Within r²SCAN+rVV10, La8SiAs3Te4 [R-3m] is found to have a zz component of the Si electric-field-gradient tensor in its principal axis system of 0.38 ×10²¹ V/m², a silicon electric field gradient (EFG) asymmetry parameter of 0.00, a zz component of the As electric-field-gradient tensor in its principal axis system of 1.08 ×10²¹ V/m², an arsenic electric field gradient (EFG) asymmetry parameter of 0.70, an unsigned quadrupole coupling constant (QCC) of As of 8.09 MHz and an As NQR frequency ν_NQR (highest line) of 4.36 MHz. SrAg10Zn2 [Fmmm] was studied in r2SCAN meta-GGA, where its zz component of the Zn electric-field-gradient tensor in its principal axis system equals -2.74 ×10²¹ V/m², its zinc electric field gradient (EFG) asymmetry parameter equals 0.83, its unsigned quadrupole coupling constant (QCC) of Zn equals 8.07 MHz and its Zn NQR frequency ν_NQR (highest line) equals 2.20 MHz. Within r²SCAN+U+rVV10, Cs2VI5Cl [Cm] is found to have a zz component of the Cs electric-field-gradient tensor in its principal axis system of -1.95 ×10²¹ V/m², a cesium electric field gradient (EFG) asymmetry parameter of 0.88, an unsigned quadrupole coupling constant (QCC) of Cs of 0.162 MHz, a Cs NQR frequency ν_NQR (highest line) of 0.032 MHz, a zz component of the V electric-field-gradient tensor in its principal axis system of -5.06 ×10²¹ V/m² and a vanadium electric field gradient (EFG) asymmetry parameter of 0.67. rhombohedral Sb was studied in r²SCAN+rVV10, where its zz component of the Sb electric-field-gradient tensor in its principal axis system equals -5.95 ×10²¹ V/m², its antimony electric field gradient (EFG) asymmetry parameter equals 0.00, its unsigned quadrupole coupling constant (QCC) of Sb equals 78.1 MHz and its Sb NQR frequency ν_NQR (highest line) equals 23.4 MHz. Experiment gives it a quadrupole coupling of 71.613 MHz (for Sb, for ¹²¹Sb, at 298 K, by nuclear quadrupole resonance, on a polycrystal) and an NQR frequency of 21.51 MHz (for Sb, for ¹²¹Sb, at room temperature, by pulsed nuclear quadrupole resonance, on a powder).